Calculations on Y3CuGeS7 [P63] with r2SCANh yield a volume of 20 A^3/atom. Calculations on WSi [Pm-3m] with r2SCAN yield a volume of 14 A^3/atom. Calculations on half-Heusler ScPdSb [F-43m] (at 1.5 GPa) with LDA yield a volume of 20 A^3/atom. With r2SCAN, we obtain for CsUTaO6 [Pnma] a volume of 18 A^3/atom. Calculations on Li2Pt2H3 [Pmmm] with r2SCAN yield a volume of 9 A^3/atom. With r2SCAN, we obtain for BaRh2Sb2 [I4/mmm] (spin polarisation off) a volume of 25 A^3/atom. Calculations on AgTi [I41/amd] with optB88-vdW yield a volume of 17 A^3/atom. Experiment gives AgTi (P4/mmm) a volume of 17.17 Å³/atom (diffraction). With r2SCAN, we obtain for CoAlO3 [R3c] a volume of 8 A^3/atom. With r2SCAN, we obtain for Na2BaSn [Fm-3m] a volume of 31 A^3/atom. With HSE06, we obtain for TlAlO2 [I-42d] a volume of 15 A^3/atom. When TlAlO2 (R-3m) is measured, the volume is 14.90 Å³/atom (diffraction). Calculations on Na2Y2CdTe5 [P3m1] with r2SCAN+rVV10 yield a volume of 32 A^3/atom. With PET-OMAD-S (machine-learned potential), we obtain for PtAu [P4/mmm] a volume of 16 A^3/atom.